Computed values

1. MgAgAs-type ScAuSn: PBE computed band gap 0.14 eV
2. MoAlB MAB phase in Cmcm: PBEsol cell length a 3.189 Å, cell length b 13.97 Å, lattice parameter c 3.092 Å, calculated density 6.447 g/cm^3, average nearest-neighbor distance 2.150 Å [expt.: a = 3.212, b = 13.985, c = 3.102 Å (diffraction, on the paper's own axes), density 6.373 g/cm³]
3. tetragonal Ga2AlPAs2 in I-4m2: PBE volume 22.9 Å³ per atom
4. hexagonal LuBr3 in P6_3/mmc: HSE06+D3 computed band gap 3.73 eV
5. MnMoN2 in Pbcm: r2SCAN calculated density 7.39 g/cm^3, atomization energy per atom 5.24 eV/atom
6. orthorhombic CaCuGa in Pnma: r2SCAN+rVV10 energy width of the hyperbolic regime 0.00 eV, CIELAB chroma 2, L* value 81, a* value -2, CIELAB b* 0.00, minimum plasma frequency over polarization directions 3.55 eV
7. trigonal MoO3 in P31m: r2SCAN+rVV10 computed E_g (direct) 3.02 eV [expt.: MoO3 (orthorhombic alpha-MoO3, Pnma): smallest direct gap 3.2 eV (nanostructure, diffuse reflectance spectroscopy)]
8. cubic CaY2O4 in Fd-3m: PBE calculated density 4.17 g/cm^3, ΔE vs. competing phases 37 meV per atom, atomization energy per atom 6.61 eV/atom
9. BaTaSe3 in P63/mmc: r2SCAN+rVV10 computed band gap 0.00 eV
10. Li6CoAl3 in P4/mmm: PBE calculated density 1.86 g/cm^3, ΔE vs. competing phases 46 meV per atom, atomization energy per atom 2.67 eV/atom, total density of states (TDOS) at E_F 0.44 per eV per atom
11. Li6Zr4S11 in C2/m: r2SCAN volume 18.7 Å³ per atom
12. trigonal BaGaSnH in P3m1: PBEsol elastic modulus C33 49.20 GPa, elastic modulus C44 35.16 GPa, Poisson's ratio (Hill) 0.194, aggregate compressional wave velocity V_P 3.819 km s⁻¹, polycrystalline transverse sound velocity 2.354 km s⁻¹, Debye temperature (elastic) 271.4 K
13. Ga2NP in P3m1, S substituting for N, 1 in 9: PBEsol+D3(BJ) (remark: doubtful: it includes the strain energy of another functional's geometry) substitution energy -1.09 eV
14. orthorhombic KCuTiSe3 in Cmcm: r2SCAN computed band gap 0.00 eV
15. MgS in P63mc: BLYP electron effective mass m* 0.27 m_0
16. orthorhombic KSmHf2O6 in Pmn2_1: r2SCAN calculated density 8.02 g/cm^3, ΔE vs. competing phases -4 meV per atom